[experimental] LiCu2BP2H2O10 (C2/c, Z = 4, 296 K, diffraction): unit cell volume = 694 Å³
[experimental] Cd2Te2O7 (P-1, Z = 4, diffraction): unit cell volume = 592 Å³
[experimental] NbO2 (distorted rutile, tetragonal, I41/a, 96 atoms per cell, neutron diffraction): unit cell volume = 1110 Å³
[experimental] SrOs4As12 (filled skutterudite, Im-3, 34 atoms per cell, powder, x-ray diffraction): unit cell volume = 627 Å³
[experimental] USiO4 (coffinite (zircon type), I41/amd, 24 atoms per cell, hydrothermally grown, X-ray powder diffraction): unit cell volume = 306 Å³
[experimental] KTeAu (P63/mmc, Z = 2, diffraction): unit cell volume = 182 Å³
[experimental] CaCuSi4O10 (cuprorivaite, P4/ncc, Z = 4, synthetic): unit cell volume = 806 Å³
[experimental] KBa4Bi3O (I4/mcm, 36 atoms per cell, single crystal, single-crystal X-ray diffraction): unit cell volume = 1340 Å³